Calculated properties

When orthorhombic NbO7Y3 (space group C222_1) is calculated with r2SCAN, the calculated smallest direct gap is 3.61 eV. When H vacancy in hydrogenated amorphous silicon, with 10% H is calculated with HSE06 (remark: this method failed its lab check in oxides; a learned potential made the glass; the carrier often lies away from the defect), the standard deviation of the (+1/-1) charge transition level above the VBM across sites is 0.13 eV. We ran r2SCAN on tetragonal Al5Ni4Ru (space group P4/mmm) and found that its spectral width of the hyperbolic regime is 0.00 eV and its ⟨ε2^inter⟩ (800–2500 nm) is 30. When orthorhombic BaS3Te (space group Pnma) is calculated with r²SCAN+rVV10, the energy above the convex hull is 0.0 meV atom⁻¹, the cohesive energy Ec is 3.88 eV atom⁻¹, the ρ_calc is 4.25 g/cm³ and the E_form (SOC) is -1.083 eV atom⁻¹. When holes in orthorhombic AgGaSeTe (space group I2_12_12_1) is calculated with r²SCAN+SOC (remark: The undoped crystal's own electrons and holes change the coefficient by 10 μV/K or more up to 10¹⁸ per cm³ at 900 K, and the second set's often at heavier doping and lower temperature too. Those values hang on the gap, and on giving electrons and holes the same relaxation time. r2SCAN usually makes a gap too narrow. HSE06 gives these bands a gap of 1.18 eV), the Seebeck coefficient α for a doping density of 1e+18/cm³ at 900 K is 318 μV K⁻¹, the Seebeck coefficient α for a doping density of 1e+19/cm³ at 900 K is 454 μV K⁻¹, the Seebeck coefficient α for a doping density of 1e+20/cm³ at 900 K is 272 μV K⁻¹ and the Seebeck coefficient α for a doping density of 1e+21/cm³ at 900 K is 121 μV K⁻¹. We ran rVV10 on monoclinic AsGeSe (space group C2/m) and found that its E_f is -0.09 eV atom⁻¹. When orthorhombic zinc aluminate (space group Cmcm) is calculated with PBEsol, the volume per atom is 8.7 Å3/atom. Experiment gives ZnAl2O4 (Fd-3m) a volume of 9.44 Å³/atom (diffraction). We ran r²SCAN+rVV10 on AlF3(01-12) (R-3c) with a NbN(100) (Fm-3m) overlayer and found that its shortest interfacial contact distance is 2.17 angstrom and its interfacial dipole is -2.21 eV. When substitutional gadolinium on the indium site in rhombohedral IGZO (space group R3m) is calculated with DD-RSH-CAM (remark: 4f levels left out), the (+/0) thermodynamic transition level above the valence band edge is 1.06 eV and the (+/0) thermodynamic transition level below the conduction band edge is 3.41 eV. We ran r²SCAN+rVV10 on monoclinic InSbSe (space group Cm) and found that its vibrational free energy at 50 K is 21 meV atom⁻¹, its vibrational free energy at 100 K is 14 meV atom⁻¹, its vibrational free energy at 200 K is -15 meV atom⁻¹, its vibrational free energy at 298 K is -54 meV atom⁻¹, its vibrational free energy at 600 K is -220 meV atom⁻¹ and its vibrational free energy at 1000 K is -499 meV atom⁻¹. When orthorhombic BaCaMnO4 (space group Fmm2) is calculated with LDA (remark: doubtful: it includes the strain energy of another functional's geometry), the E_f is -2.93 eV atom⁻¹. When monoclinic NiPtTe4 (space group C2/m) is calculated with r²SCAN+D3(BJ), the average DOS within approximately ±0.2 eV of the Fermi level is 0.469 states/eV per atom. We ran r2SCAN on substitutional yttrium on the hafnium site next to substitutional aluminum on the hafnium site in monoclinic hafnium dioxide and found that its Eb (positive = bound) for Al_Hf (q = -1) + Y_Hf (q = -1) ⇌ (Al_Hf–Y_Hf) (q = -2) is 0.09 eV. We ran r²SCAN+rVV10 shifted to the HSE06 gap on Rb2SbBr5 (space group I4mm) and found that its threshold energy for direct absorption of 1 per micrometer is 3.69 eV, its calculated absorption onset relative to the band gap is 0.28 eV, its threshold energy for direct absorption of 10 per micrometer is 3.76 eV, its linear absorption coefficient (direct transitions, 589 nm) is 0.00 per μm and its ideal PCE at 0.5 μm absorber thickness (direct transitions only) is 0.5 %. When orthorhombic AlLaPt (space group Pnma) is calculated with r2SCAN, the square root of the per-axis mean-square displacement (MSD) of La at 0 K is 0.037 angstrom, the square root of the per-axis mean-square displacement (MSD) of Pt at 0 K is 0.035 angstrom and the square root of the per-axis mean-square displacement (MSD) of Al at 0 K is 0.054 angstrom. We ran HISS on an atomically thin sheet of trigonal Cr2MnO8 (space group P-3) (2-layer) and found that its electron effective mass is 3.37 mₑ. When trigonal BaCu2Ge2La (space group P-3m1) is calculated with r2SCAN, the bulk elastic modulus is 64 GPa. When Sc2SbTe (space group R3m) is calculated with r²SCAN+rVV10 (remark: metallic, and in good metals electrons carry most of the heat), the electronic thermal conductivity at 300 K from the Wiedemann–Franz law (r2SCAN) is 13 W/mK, the B/G ratio is 1.75, the longitudinal acoustic velocity is 4.69 km/s, the transverse sound velocity is 2.67 km/s, the Debye-averaged speed of sound is 2.97 km/s, the Debye temp. is 301 K and the minimum lattice thermal conductivity is 0.65 W/mK. We ran r²SCAN+rVV10 on monoclinic Ba4BrI2In (space group P2/m) and found that its Br quadrupolar coupling constant CQ (absolute value) is 33.3 MHz and its highest pure quadrupole resonance frequency of bromine is 17.8 MHz. We ran r2SCAN on trigonal AlB2Na3O6 (space group P-3m1) and found that its Vzz(Al) is 0.12 ×10²¹ V/m², its asymmetry parameter η of the Al EFG tensor is 0.00, its Al quadrupolar coupling constant CQ (absolute value) is 0.426 MHz, its highest pure quadrupole resonance frequency of aluminum is 0.128 MHz, its Vzz(B) is 2.77 ×10²¹ V/m² and its asymmetry parameter η of the B EFG tensor is 0.00. When monoclinic ordered BeGeAs0.5P1.5 (space group C2) is calculated with r2SCAN, the maximum polar LO phonon wavenumber is 607 1/cm. When Ti4MnPd (space group P4/mmm) is calculated with r2SCAN, the Vzz(Mn) is 0.40 ×10²¹ V/m², the asymmetry parameter η of the Mn EFG tensor is 0.00, the Mn quadrupolar coupling constant CQ (absolute value) is 3.16 MHz, the highest pure quadrupole resonance frequency of manganese is 0.947 MHz, the Vzz(Pd) is -7.80 ×10²¹ V/m² and the asymmetry parameter η of the Pd EFG tensor is 0.00. We ran r2SCAN on interstitial Fe at the SiO2/Si(110) interface, abrupt model (at a coverage of 1.59 × 10¹⁴ atoms cm⁻²) (remark: a nearly equal site gives another shift; energies inside the insulator are largely the cost of charging the slab; an idealized interface; this method failed its lab check) and found that its energy of the interstitial configuration in the interior of silicon, measured from the primary interface site is -0.11 eV, its interstitial site energy at the interface, referenced to the main interface site is 0.00 eV, its relative energy (O site in bulk-like SiO2 vs. main interface site) is 2.55 eV and its energy of an interstitial in SiO2 away from the interface, relative to the main interface site is 2.75 eV. When monoclinic Cu2NiPt2 (space group C2/m) is calculated with r2SCAN, the partial DOS of Ni 3d states at EF per eV and Ni atom is 0.94, the partial DOS of Pt 5d states at EF per eV and Pt atom is 0.62 and the partial DOS of Cu 3d states at EF per eV and Cu atom is 0.20.